Simulation summary

crystal; symmetry; case; method; atomic volume [Å³ per atom]; lab value
C8H20Cu2I2N4S4; P-1, no. 2; biaxially strained by -0.75% in the (010) plane; HSE06+D3; 12.3; unstrained C8H20Cu2I2N4S4 (P-1): volume 12.75 Å³/atom (296 K, diffraction)